Simulation summary

PBEsol predicts that RuCu (P-6m2) has an absolute entropy at 298.15 K of 67.50 J/(mol K).

PBEsol predicts that beryllium (Be) (P6_3/mmc) has an absolute entropy at 298.15 K of 8.794 J/(mol K). Measurements on it find a standard entropy of 9.437 J/(mol K) (298.15 K).

PET-OMAD-S (machine-learned potential) predicts that lithium iodate (LiIO3) (P6_3) has an absolute entropy at 298.15 K of 107.95 J/(mol K).

PET-OMAD-S (machine-learned potential) gives Cs2PdC2 (P-3m1) an absolute entropy at 298.15 K of 205.80 J/(mol K).

PBEsol gives calcium magnesium nitride (CaMg2N2) (P-3m1) an absolute entropy at 298.15 K of 88.05 J/(mol K).

PET-OMAD-S (machine-learned potential) gives calcium cyanamide (CaCN2) (R-3m) an absolute entropy at 298.15 K of 73.00 J/(mol K). Experiment gives it a standard entropy of 81.6 J/(mol K) (F5_1, 298 K).

PET-OMAD-S (machine-learned potential) predicts that hexagonal molybdenum phosphide (MoP) has an absolute entropy at 298.15 K of 42.00 J/(mol K).

PET-OMAD-S (machine-learned potential) predicts that sodium hydrogen difluoride (NaHF2) (R-3m) has an absolute entropy at 298.15 K of 89.28 J/(mol K). Measurements on it find a standard entropy of 90.92 J/(mol K) (298.15 K, evaluated compilation).